Simulation summary

According to r2SCAN+rVV10, stannite Cu2MnSnS4 (space group I-42m) has a max. atomic moment of 4.13 Bohr magnetons, a magnetization of 0.00 T and a magnetic energy difference ΔE = E_other − EFM (lowest-energy other order) of -12 meV per magnetic atom. Measurements on it find an ordered moment of 4.28 μB (single crystal, for Mn, 2 K, single-crystal neutron diffraction) and a saturation moment per atom of 0.5875 μB (in a saturating field, 1.4 K, vibrating-sample magnetometry).